First-principles data

1. NbPt3 (space group Pm-3m): hybrid DFT (HSE06) electronic DOS in a window of about ±0.2 eV centered on the Fermi energy 0.937 states/eV per atom, average vF 4.249 10⁵ m/s
2. L12 CrPt3 (space group Pm-3m), +1.5% biaxial strain in the (001) plane, other dimensions held: WC electronic DOS in a window of about ±0.2 eV centered on the Fermi energy 1.306 states/eV per atom, degree of spin polarisation around EF 57.08 %, maximum local spin moment 2.743 μB; vs lab value: unstrained CrPt3 (Pm-3m): ordered moment = 2.88 μB (for Cr, polarized neutron diffraction)